| Formula | Space group | System | Functional | Volume [Å³ per atom] | experiment |
|---|---|---|---|---|---|
| MgO | Fm-3m | - | WC | 9.4 | volume 9.35 Å³/atom (300 K, diffraction) |
| rock-salt NaI | - | - | PET-OMAD-S (machine-learned potential) | 32.9 | volume 33.90 Å³/atom (diffraction) |
| NbMo | P4/mmm | superlattice period 3 + 3 | MACE-MPA-0 (machine-learned potential) | 16.9 | - |
| layered perovskite Cs3Sb2Br9 | - | - | PBE | 40.9 | volume 37.80 Å³/atom (diffraction) |
| AlGa2As3 | Cm | - | SevenNet-0+D3(BJ) (machine-learned potential) | 22.9 | - |
| KAg2TaS4 | I-42m | - | r2SCAN+rVV10 | 24.3 | - |
| wurtzite CdSe | P63mc | biaxial ε∥ = -3%, (0001) plane | PBE+D3(BJ) | 27.9 | unstrained CdSe (P63mc): volume 28.05 Å³/atom (diffraction) |
| WMo2 | I4/mmm | - | EAM (force field) | 15.8 | - |